First-principles data

## MoMg3O6 [#146], ion: Cu, by: interstitial, directions: 1
r2SCAN (on a learned potential's structures, which DFT didn't relax again where its forces were small, with any size correction from that potential's own relaxations) results
diffusion barrier of interstitial copper along the most favourable path: 0.51 eV

## ScI3, sheet
HSE results
E_vac − E_CBM: 3.61 eV

## wurtzite-derived Mg2SbN3, at 300 K
r²SCAN results
a-axis κph within one 100 nm crystallite: 12 W/(m·K)
lattice thermal conductivity κL of an individual 100 nm crystallite along the b axis: 13 W/(m·K)
lattice thermal conductivity along the c axis within a single 100 nm grain: 20 W/(m·K)

## InPd3Ba4 [#25]
r²SCAN results
ρλ figure of merit along the worst transport axis: 73.6 ×10⁻¹⁶ Ω m²

## Mo3Ga/c-BN(110) stack
r²SCAN results
interfacial energy γ: 4.24 J m-2

## γ-copper monoiodide [#216]
r2SCAN+D4 results
calculated band gap Eg: 1.71 eV
experimental value: band gap 2.95 eV (sphalerite, 298 K, direct)

## La8PtSn2 [C2/m]
r²SCAN results
5d-projected electron count per La site in the occupied bands: 2.2
lanthanum 5d band centre (filled states only, Fermi level at zero): -1.39 eV
4f-projected electron count per La site in the occupied bands: 0.1
lanthanum 4f band centre (filled states only, Fermi level at zero): -1.22 eV
5d-projected electron count per Pt site in the occupied bands: 8.8
platinum 5d band centre (filled states only, Fermi level at zero): -3.68 eV

## MoNb2Zr3N6 [#187]
optB86b-vdW results
remark: doubtful: it includes the strain energy of another functional's geometry
ΔEf: -1.41 eV/atom

## dipotassium triselenide [#36]
r2SCAN+rVV10 results
atomic volume: 29.9 Å³/atom
experimental value: volume 30.89 Å³/atom (diffraction)

## ScYO4 [#8], +2% biaxial strain in the (010) plane, other dimensions held
HSE results
calculated band gap Eg: 5.35 eV

## Pd2NiLa3 [#11]
r²SCAN results
mean atoms-in-molecules (AIM) charge on La: 1.29 e
mean atoms-in-molecules (AIM) charge on Ni: -1.14 e
mean atoms-in-molecules (AIM) charge on Pd: -1.37 e

## zirconium titanate [#109]
r²SCAN results
energy above the hull (EAH): 63 meV atom⁻¹
cohesive energy: 7.09 eV/atom
crystal density: 4.84 g/cm^3
experimental value: ZrTiO4 (orthorhombic, Pbcn): density 5.06 g/cm³